When zinc-blende ZnSe (biaxially strained by +1.5% in the (001) plane) is calculated with mBJ, the hole mass (harmonic mean over directions) is 0.400 m_e. In experiments on unstrained ZnSe (zincblende, F-43m), the hole mass is 0.6 m_e.
When VPbCsS4 [I222, orthorhombic] is calculated with PBE, the net moment is 0.0 μB/atom.
When GaTl2CsF6 [P21/m, monoclinic] is calculated with HSE06, the net moment is 0.0 μB/atom.
We ran PBE on Ta3AsP2 [Imm2, orthorhombic] and found that its density is 11.43 g/cm³, its mean distance to the nearest neighbour is 2.542 Å, its lattice constant a is 3.389 Å, its lattice constant b is 10.11 Å, its lattice constant c is 11.54 Å and its mean distance from Ta to its 6 nearest neighbours is 2.570 Å.
We ran the learned potential PET-MAD (on structures that it relaxed and DFT didn't) on CaLiN [Pnma, orthorhombic] (ion: Li, by: vacancy) and found that its migration barrier for Li by vacancies, by a learned potential is 0.00 eV.
We ran r²SCAN+rVV10 on Rb2Te7 [R-3] and found that its energy of formation is -0.4 eV/atom.
We ran PBEsol on Sc2S3 [C2/m, monoclinic] (-1% uniaxial deformation along [010]) and found that its calculated band gap is 0.8 eV. As measured, unstrained Sc2S3 (Fddd) has a band gap of 2.8 eV.
When SnPdAu2 [P-6m2, hexagonal] is calculated with MACE-MPA-0 (machine-learned potential), the lowest optical phonon at the zone centre (negative if imaginary) is 67.58 cm⁻¹.
When an isolated sheet of Bi2S3 [R-3m, rhombohedral] (1L) is calculated with PET-OMat-S+D3(BJ) (machine-learned potential), the cleavage energy is 0.3 J/m2.
When GaIn2P3 [P-3m1, trigonal] is calculated with LDA, the volume is 19 Å³/atom.
When TiNaCl3 [Fddd, orthorhombic] is calculated with r²SCAN+U+rVV10, the calculated band gap is 2.2 eV.
We ran r2SCAN on Fe6Sr5O8N4 [C2, monoclinic] and found that its volume is 16 Å³/atom.
When VCrCsCl6 [P3m1, trigonal] is calculated with r²SCAN+rVV10, the largest atomic moment is 2.56 μB, the magnetisation is 0.00 T and the lead of parallel spins over the best other order is -119.6 meV per magnetic atom.
We ran DD-r²SCANH with spin-orbit coupling on LiBTe2 [I-42d, tetragonal] and found that its calculated band gap is 2.0 eV.
When TiMoN2 [P-6m2] is calculated with SevenNet-l3i5 (machine-learned potential), the shear modulus (Hill average) is 68.56 GPa, the Young's modulus (Hill average) is 191.0 GPa, the elastic constant C11 is 446.2 GPa, the elastic constant C12 is 284.9 GPa, the elastic constant C13 is 218.4 GPa and the elastic constant C33 is 372.6 GPa.
When hcp Zn is calculated with PBEsol, the mean Fermi velocity is 14.65 10⁵ m/s, the Drude plasma energy (mean over directions) is 9.227 eV, the Drude plasma energy (in the basal plane) is 8.537 eV, the Drude plasma energy (along c) is 10.47 eV, the resistivity times mean free path, ρλ (mean over directions) is 9.191 10⁻¹⁶ Ω m² and the resistivity times mean free path, ρλ (in the basal plane) is 10.32 10⁻¹⁶ Ω m². Measurements on it find a plasma energy of 10 eV.
When Sr(OH)F·H2O [Cm, monoclinic] is calculated with r²SCAN+rVV10, the energy of formation is -2.0 eV/atom.
We ran HSE06@PBE on rock-salt LiH and found that its calculated band gap is 4.0 eV.
We ran PBEsol on a CuIr(11-20) slab [R-3m, rhombohedral] (5.3 Å thick) and found that its surface energy is 2.7 J/m2.
When rock-salt MgS [Fm-3m, cubic] (biaxially strained by +1% in the (001) plane) is calculated with HSE06@PBE, the calculated band gap is 3.8 eV.
When WNbC [P4/nmm, tetragonal] is calculated with revPBE, the energy of formation is -0.4 eV/atom.
When CoSc7Cl12 [R-3] is calculated with HSE06, the calculated least direct gap is 0.59 eV.
When w-BN [P63mc, hexagonal] (biaxially strained by +2% in the (10-10) plane) is calculated with HSE06@PBE, the calculated smallest direct gap is 9.668 eV. In the lab, BN (hexagonal (layered), P63/mmc) shows a smallest direct gap of 6.42 eV (film, 300 K, photocurrent excitation spectroscopy).
We ran PET-MAD-S 1.6 (machine-learned potential) on V2Ta Laves phase [Fd-3m, cubic] (remark: without LO-TO splitting) and found that its top optical phonon is 322 cm-1.
We ran the RPA on formation and cohesion (on PBEsol's orbitals) on Rh6BaAs4 [I4/mmm, tetragonal] (remark: from grey As) and found that its formation energy by the RPA is -0.63 eV per atom.
We ran PW91 on cristobalite-type BPO4 [I-4] (at 3 GPa) (remark: doubtful) and found that its hole mass (harmonic mean over directions) is 2.278 m_e.
When chalcopyrite GaLiTe2 is calculated with r²SCAN+rVV10, the density is 4.67 g/cm³, the energy above competing phases is -20 meV/atom and the cohesive energy is 3.13 eV/atom.
We ran r²SCAN+rVV10 on Cs3In4Sb4 [I4/mmm] and found that its energy of formation is -0.4 eV/atom.
We ran r2SCAN on SrP2N4 [Cm] and found that its density is 3.95 g/cm³, its energy above competing phases is 16 meV/atom and its cohesive energy is 5.00 eV/atom.
We ran r2SCAN on Ru2WTiP2 [P21/m, monoclinic] and found that its density is 10.13 g/cm³, its cohesive energy is 6.08 eV/atom and its states at Fermi level is 0.453 per eV per atom.
When cubic ZrN is calculated with PBEsol, the density of states within about 0.2 eV of the Fermi level is 0.326 states/eV per atom, the mean Fermi velocity is 10.37 10⁵ m/s, the shear modulus (Hill average) is 161.9 GPa, the Young's modulus (Hill average) is 404.9 GPa, the elastic constant C11 is 589.5 GPa and the elastic constant C12 is 110.1 GPa. In the lab, it shows a shear modulus of 153 GPa (rock salt, average shear modulus), a Young's modulus of 510 GPa (fcc), a C11 of 471 GPa (rock salt) and a C12 of 88 GPa (295 K, neutron scattering).
When β-CuBr is calculated with r²SCAN+rVV10, the energy of formation is -0.3 eV/atom. As measured, CuBr (F-43m) has a formation enthalpy of -104.6 kJ/mol, or -0.5421 eV/atom (298 K).